CH4 (I-43m), at 0.5 GPa
functional: PBEsol+D3(BJ)
calculated smallest direct gap: 7.822 eV

BaAgP (P63/mmc), (11-20) surface, 4.4 Å film
functional: r2SCAN
calculated smallest direct gap: 0.995 eV

Lu2O2S (P63/mmc)
functional: PBEsol
calculated smallest direct gap: 2.850 eV
lab value: Lu2O2S (P-3m1): optical gap = 4.48 eV (at an unstated temperature, by diffuse reflectance, on a powder)

CsGaSe2 (C2/c), pressurized to 1 GPa
functional: GLLB-SC
calculated smallest direct gap: 4.488 eV

ordered Cd0.6Zn0.4Te (I-4m2)
functional: B1WC
calculated smallest direct gap: 1.580 eV
lab value: Cd0.6Zn0.4Te (alloy, F-43m): band gap = 1.84 eV (film, 4.5 K, exciton photoluminescence plus binding energy)

Ba2ZnMoO6 (Fm-3m)
functional: HSEsol
calculated smallest direct gap: 3.798 eV

AlSCl (R3m), under uniaxial strain of +1.6% in the [11-20] direction, other dimensions fixed
functional: r2SCAN+D3(BJ)
calculated smallest direct gap: 4.356 eV

ordered Fr2Se0.5S2.5 (Cm)
functional: HSE06
calculated smallest direct gap: 2.292 eV

SrPO3 (I4/mmm)
functional: revM06
calculated smallest direct gap: 5.661 eV
median energy of the optical transitions: 11.64 eV

NaCdCO3F (P-6m2)
functional: BLYP
calculated smallest direct gap: 1.878 eV

Ca3Sc4O9 (R3), at the lattice parameters of Sr3Sc4O9
functional: RS-DDH
calculated smallest direct gap: 6.272 eV

CsBr (P6_3/mmc)
functional: rMGGAC
calculated smallest direct gap: 5.651 eV
lab value: CsBr (Pm-3m): band gap = 7.3 eV

ScAl2CNO (R-3m)
functional: HSE06
calculated smallest direct gap: 1.955 eV

MgZn3S2Te2 (Pm)
functional: HSE06
calculated smallest direct gap: 1.668 eV

PbWO4 (C2/c), at the lattice parameters of CeWO4
functional: PBEsol
calculated smallest direct gap: 1.681 eV
lab value: unstrained PbWO4 (I41/a): optical gap = 3.8 eV (Urbach fit of room-temperature absorption edge)

Bi2Se3 (P21/m)
functional: PBEsol
calculated smallest direct gap: 0.891 eV
lab value: Bi2Se3 (tetradymite, R-3m): band gap = 0.27 eV (298 K)